Formula & Space group & Case & lab value & Method & Remark & Result \\
\hline
In$_{3}$Zn$_{4}$Ba$_{2}$Ge & P$\bar{4}$m2 & - & - & r²SCAN & - & elastic shear modulus 19.1 GPa; tensile modulus 50.6 GPa; Poisson ratio (ν) 0.32; crystal density 6.41 g/cm³; bulk modulus 47.5 GPa; A^U 0.11 \\
a-Y$_{2}$O$_{3}$/Ga$_{2}$AsP & - & - & - & r2SCAN with hybrid band edges & a learned potential made the glass; this method failed its lab check & conduction band offset E$_{c}$(Y$_{2}$O$_{3}$) − E$_{c}$(Ga$_{2}$AsP) 1.359 eV; valence band offset E$_{v}$(Ga$_{2}$AsP) − E$_{v}$(Y$_{2}$O$_{3}$) 2.289 eV \\
Al$_{3}$Fe$_{2}$Mn & Pmmm & neutral Al vacancy (VAl), site 2t at 0.5 0.5 0.17, Al-rich & - & r²SCAN & - & unrelaxed defect formation energy 2.58 eV \\
SiOS & I2$_{1}$2$_{1}$2$_{1}$ & - & - & HSE & - & theoretical direct band gap 4.72 eV \\
Mg$_{5}$Y$_{2}$ & Ibam & - & - & r²SCAN & - & average Bader charge of Y 1.12 e; average Bader charge of Mg -0.45 e \\
wulfenite (PbMoO4) & I41/a & at 12 GPa & PbMoO4 (I41/a) at ambient pressure: highest zone-centre phonon 866 cm⁻¹ (powder, Raman) & GGA-PBEsol & without LO-TO splitting & highest optical phonon frequency at Γ 880 cm⁻¹ \\
Pt$_{9}$CrNb$_{2}$ & P4/mmm & neutral Pt vacancy (VPt) (site 2 of 4), 24-atom supercell, elemental reference states & - & r²SCAN & - & energy of formation 1.87 eV \\
GaAg$_{2}$BSe$_{4}$ & I$\bar{4}$ & - & - & HSE & - & theoretical band gap E$_{g}$ 1.92 eV \\